Calculated properties

| Formula | Space group | measured | Method | Remark | ΔH_f [eV atom⁻¹] |
|---|---|---|---|---|---|
| Zr2TiGeO8 | Imm2, no. 44 | - | DFT (LDA) | doubtful: it includes the strain energy of another functional's geometry | -3.2 |
| CsCrS2O8 | P-3 | - | OFR2 | - | -1.7 |
| In2AlGaS4 | C2, no. 5 | - | DFT-r2SCAN | - | -0.8 |
| Ni3AuZn2 | P4/mmm, no. 123 | - | DFT-r2SCAN | - | -0.1 |
| ScTiSi | P4/nmm | - | DFT-r2SCAN | - | -0.7 |
| monoclinic KClO3 | P21/m, no. 11 | formation enthalpy = -397.7 kJ/mol (298.15 K, National Bureau of Standards evaluation of thermochemical measurements) | rVV10 | - | -0.8 |
| Ba10Y5Cu15O34 | P-1, no. 2 | - | DFT-r2SCAN | - | -2.1 |
| CaScGe | I4/mmm, no. 139 | - | DFT-r2SCAN | - | -0.7 |
| Er8Os5Cu3 | P4/mmm | - | DFT-r2SCAN | - | -0.3 |
| Ta2Al3 | Fdd2, no. 43 | Ta2Al3 (phase not stated): formation enthalpy = -94.6 kJ/mol, or -0.196 eV/atom (298 K, Knudsen effusion mass spectrometry) | DFT-r2SCAN | - | -0.3 |
| Li7Ge2B3O12 | P-4 | - | B3LYP | - | -2.3 |
| Li8Sr3Ca3CuP3N12 | P21, no. 4 | - | DFT-HSE06 | - | -0.8 |